Simulation summary

DFT-HSE06 run on orthorhombic NbPt2 [#71], +2% [010] uniaxial strain finished: volume per atom = 16 Å3/atom; vs experiment: unstrained NbPt2 (Immm): volume = 15.60 Å³/atom (diffraction)
DFT-PBEsol run on MgHg2Zn2Te5 [R3m] finished: volume per atom = 32 Å3/atom